lutetium aluminum garnet (Lu3Al5O12): calculated and measured properties

Bulk modulus
- calculated, r2SCAN: 194 GPa
- lab: 189 GPa (single crystal, from single-crystal elastic constants)

Shear modulus
- calculated, r2SCAN: 116 GPa
- lab: 115 GPa (single crystal, from single-crystal elastic constants)

Heat capacity at 300 K
- calculated, r2SCAN: 352 J/(K mol Lu3Al5O12)
- lab: 350 J/(mol K) (heat capacity, garnet)